DFT results

MgPdAg2 (P4/mmm) by r²SCAN -> mass density 8.75 g/cm^3, energy above the lowest-energy combination of other phases 41 meV/atom, cohesive energy per atom 3.21 eV per atom, DOS at EF 0.24 per eV per atom
trigonal Mg2Zr2C (magnesium zirconium carbide) (P-3m1) by r²SCAN -> net magnetization 0.0 Bohr magnetons per atom
Cu2O (Pn-3m) by r²SCAN+rVV10 -> calculated minimum direct band gap 0.759 eV; vs experimental value: band gap = 2.1 eV (cuprite)
cubic Ni7Ga8 intermetallic (Pm-3m) by r²SCAN -> average volume per atom 12 Å^3/atom
monoclinic Ca2FeO3Cl2 (C2/m) by r²SCAN+U -> maximum on-site magnetic moment 3.20 μB, saturation magnetization 0.00 T, energy gain of the FM state over the most stable alternative spin configuration -1 meV per magnetic atom
NiAsP4 (Pna21) by PBE -> maximum local spin moment 0.000 μB
monoclinic RbTl2In2Br5 (rubidium thallium indium bromide) (P2) by r²SCAN+rVV10 -> average volume per atom 32 Å^3/atom
rocksalt RbCl (Fm-3m) by PBEsol -> a-axis lattice constant 6.543 Å, mass density 2.867 g/cm^3, nearest-neighbor distance averaged over all atoms 3.272 Å, mean interatomic distance between rubidium and its 6 nearest neighbouring atoms 3.272 Å; vs experimental value: a = 6.58 Å (rock-salt, 298 K), density = 2.76 g/cm³ (NaCl type)
Cs2Ag3BH4 (R3m) by r²SCAN+rVV10 -> formation energy from the elements -0.2 eV per atom
TiFeB (P-62m) by r²SCAN -> mass density 6.30 g/cm^3, energy above the lowest-energy combination of other phases 74 meV/atom, cohesive energy per atom 5.77 eV per atom, DOS at EF 0.29 per eV per atom
orthorhombic MnNi4Pt intermetallic (Amm2) by r²SCAN -> mass density 11.28 g/cm^3, energy above the lowest-energy combination of other phases 48 meV/atom, cohesive energy per atom 4.79 eV per atom, DOS at EF 0.66 per eV per atom
hexagonal YCl2F (P6_3/mmc) by r²SCAN+rVV10 -> net magnetization 0.0 Bohr magnetons per atom
monoclinic LaBN2 (P2_1) by r²SCAN (remark: without LO-TO splitting) -> highest optical phonon frequency at Γ 1187 cm-1
monoclinic Bi2Se3 (bismuth selenide) (C2/c) by r²SCAN+rVV10 -> average volume per atom 31 Å^3/atom; vs experimental value: Bi2Se3 (R-3m): volume = 28.38 Å³/atom (diffraction)
Li5Si (P6/mmm) by r²SCAN -> mass density 1.11 g/cm^3, energy above the lowest-energy combination of other phases 23 meV/atom, cohesive energy per atom 2.27 eV per atom, DOS at EF 0.41 per eV per atom
tetragonal Nb2W2C3 (niobium tungsten carbide) (I4/mmm) by r²SCAN -> average volume per atom 12 Å^3/atom
hexagonal SrICl (P-62m) by r²SCAN+rVV10 -> shear modulus μ 17 GPa, Young's modulus E 45 GPa
rhombohedral Al3B2As3Sb2 (R3m), at 4 GPa by PBE -> DOS within ~0.2 eV of EF 0.077 states/eV per atom
TiSb12O20 (I23) by r²SCAN -> calculated band gap Eg 2.8 eV
Sn5S4Se (Immm) by HSE06@PBE (remark: doubtful: the step to a band edge, which was taken from another method's bands, may not hold here) -> calculated band gap Eg 0.3 eV; vs experimental value: SnS0.8Se0.2 (alloy, orthorhombic, Pnma): smallest direct gap = 1.2 eV (film, UV-Vis transmission)
Zn2PoO3Cl2 (Pnma) by HSE06 -> calculated band gap Eg 4.3 eV
InB3P4 (P-43m) by rSCAN -> excess enthalpy over a mechanical mixture of F-43m InP and F-43m BP 458.2 meV/atom
hexagonal LuSi2 by r²SCAN -> net magnetization 0.0 Bohr magnetons per atom
orthorhombic K2PdSb2 (potassium palladium antimonide) (Cmcm) by r²SCAN+rVV10 -> mass density 4.44 g/cm^3, cohesive energy per atom 2.95 eV per atom
YAg2In (Fm-3m) by SCAN -> DOS within ~0.2 eV of EF 0.308 states/eV per atom, mean magnitude of the group velocity on the Fermi surface 7.950 10⁵ m/s
Au(100)|NiO|NiO|MgO at −2% strain by PBE+U -> electronic work function φ 3.64 eV, ordering energy 73.1 meV, in-plane stress of the film -8.32 N/m, work of separation 0.331 J m⁻²
LiZrPtTl (F-43m) by r²SCAN -> electronic dielectric constant 18.05
MgZnO2 (P-4m2) by PBEsol on HSE06 bands + SOC -> orientation-averaged electron mobility at 300 K 190.6 cm² V⁻¹ s⁻¹, basal-plane electron mobility at 300 K 190.5 cm² V⁻¹ s⁻¹, electron mobility parallel to c at 300 K 190.7 cm² V⁻¹ s⁻¹, average electron mobility μe parallel to the strain plane at 300 K 190.6 cm² V⁻¹ s⁻¹, electron drift mobility at 300 K, perpendicular to the strain plane 190.5 cm² V⁻¹ s⁻¹
tetragonal HfNb2N3 (hafnium niobium nitride) (I4/mmm), on the lattice of HfZr2N3 by PBEsol (remark: doubtful) -> intraband plasma energy for polarisation parallel to the c axis 1.796 eV, c-axis resistivity–mean free path product 59.85 10⁻¹⁶ Ω m²
AuCu3-type YIn3, -0.5% biaxial strain in the (001) plane by PBEsol -> lowest ω_opt(Γ) (< 0 if imaginary) 94.88 cm-1, ρab (phonon-limited, 300 K) 12.22 μΩ-cm, ρc (phonon-limited, 300 K) 12.88 μΩ-cm, electron-phonon coupling constant λ 0.450, electron mean free path λ (300 K) 9.852 nm; vs experimental value: unstrained YIn3 (Pm-3m): resistivity = 8 μΩ cm (single crystal, 295 K, four-wire resistance)
Sr2Ca9O11 (C2/m) by r²SCAN -> mass density 3.73 g/cm^3, energy above the lowest-energy combination of other phases 20 meV/atom, cohesive energy per atom 5.59 eV per atom
LuScTa2O8 (P2), +1.6% biaxial strain in the (001) plane by SCAN -> calculated minimum direct band gap 4.497 eV